Simulation summary

Compound & Space group & Case & Method & Remark & Result & experiment \\
\hline
CaPtAu & Imma & - & r²SCAN & - & perceptual lightness L* 81; a* value 4; b* 3; C* 5 & - \\
TiCr2Ag9 & P4/mmm & - & LDA & - & net magnetic moment μ 0.91 μ_B/atom & - \\
Ru5Sc2B4 & Pbam & - & r²SCAN & - & real part of the relative permittivity at 633 nm 21; absorptive part ε2 of the complex permittivity for 633 nm light 18 & - \\
Al6Ag5Y3 & Immm & - & r²SCAN & - & electronic DOS at the Fermi energy 0.39 per eV per atom & - \\
AlMg2AgS4 & I-42m & p-type carriers & HSE06 with spin–orbit coupling & - & maximum power factor per unit relaxation time (PF/τ) at 300 K 19 ×10¹⁰ W/(m K² s); maximum power factor per unit relaxation time (PF/τ) at 600 K 30 ×10¹⁰ W/(m K² s); maximum power factor per unit relaxation time (PF/τ) at 900 K 35 ×10¹⁰ W/(m K² s) & - \\
Ge3P4 & P-43m & neutral Cu interstitial, 28-atom cell, Ge-rich & rSCAN & doubtful: it includes the strain energy of another functional's geometry & defect formation energy -0.64 eV & - \\
NpLi5N4 & Immm & - & r²SCAN & - & energy separation between the two highest valence bands 0.24 eV & - \\
Mg3Ba3AsP2H3 & R3 & - & r²SCAN & - & conduction-band effective mass 0.42 m₀ & - \\
Ca3TeSe2 & P-3m1 & at 600 K & r2SCAN+rVV10 & - & phonon thermal conductivity in the a direction inside one 100 nm grain 2.6 W/m-K; lattice thermal conductivity along the b axis within a single 100 nm grain 2.6 W/m-K; intragrain lattice thermal conductivity along c for a grain size of 100 nm 2.4 W/m-K & - \\
RhRuSr2Si2 & P-4m2 & Ru-99 Mossbauer data & r²SCAN & - & δ(Ru) relative to metallic Ru -0.33 mm/s; eQV_zz(Ru) 0.36 mm/s; EFG tensor eigenvalue Vzz for Ru 4.62 ×10²¹ V/m²; electric field gradient asymmetry η at the ruthenium nucleus 0.00 & - \\
C12H22Er2O23 & P1 & - & r2SCAN+rVV10 & - & number of electrons in occupied 5d states per Er atom 1.2; DOS-weighted average of E − E_VBM over occupied Er 5d states -3.69 eV; number of electrons in occupied 1s states per H atom 0.5; DOS-weighted average of E − E_VBM over occupied H 1s states -6.06 eV; number of electrons in occupied 2p states per C atom 2.2; DOS-weighted average of E − E_VBM over occupied C 2p states -5.44 eV & - \\
AgMnI4O12 & P-1 & - & r2SCAN+rVV10 & - & average spin moment per Mn atom including induced moments 4 μB & - \\
ScCaF5 & C2/c & - & HSE06 & - & computed bandgap energy 8.97 eV & - \\
Sc2Ca2Sb2P & I4/mmm & - & r2SCAN+rVV10 & - & mean net atomic charge of Ca from Bader analysis 1.42 e; mean net atomic charge of Sc from Bader analysis 1.55 e; mean net atomic charge of Sb from Bader analysis -1.93 e; mean net atomic charge of P from Bader analysis -2.07 e & - \\
Mo6Nb5Zr & Immm & - & r²SCAN & - & spectral width of the hyperbolic regime 0.00 eV; absorptive part ε2 of the interband dielectric function averaged from 800 to 2500 nm 35 & - \\
La4N2Te2S & C2/m & - & r2SCAN+rVV10 & - & first-neighbor distance r(La–N) 2.21 Å; first-neighbor distance r(La–S) 2.94 Å; first-neighbor distance r(La–Te) 3.39 Å & - \\
Al4CuLa & Cmcm & - & r²SCAN & - & K0 83 GPa & - \\
NaCl-type YbP & - & - & r²SCAN & - & real part of the relative permittivity at 633 nm 0.80; absorptive part ε2 of the complex permittivity for 633 nm light 6.1 & - \\
alpha-quartz SiO2 & - & - & r²SCAN & - & volume 12.6 Å^3/atom & volume = 12.58 Å³/atom (diffraction) \\
MgCo2S4 & Fd-3m & - & r²SCAN & - & mass density 3.87 g/cm3; decomposition energy ΔEd (compound minus competing phases) 71 meV per atom; E_coh 4.06 eV/atom & - \\
NbSe3 & P2_1/m & - & G0W0 from r2SCAN & - & inelastic lifetime τ of 2 eV electrons in the G0W0 approximation 5.2 fs; G0W0 electron inelastic mean free path at 2 eV 0.8 nm; G0W0 hole lifetime at 2 eV 9.3 fs; inelastic scattering length of holes at 2 eV in the G0W0 approximation 2.2 nm & - \\
ordered GeTe0.75S0.25 & P2/c & - & r2SCANh & - & computed bandgap energy 0.74 eV & - \\
BaMgAg2 & Pmmn & - & r²SCAN & - & R at λ = 450 nm 62 %; R at λ = 550 nm 68 %; R at λ = 633 nm 70 %; R at λ = 650 nm 71 % & - \\
L12 Ga3Np & - & (111)-oriented surface & r²SCAN & - & H adsorption energy (r2SCAN) -0.17 eV; S adsorption energy (r2SCAN) -1.68 eV; hydrogen adsorption energy minus sulfur adsorption energy with the r2SCAN meta-GGA functional 1.51 eV & - \\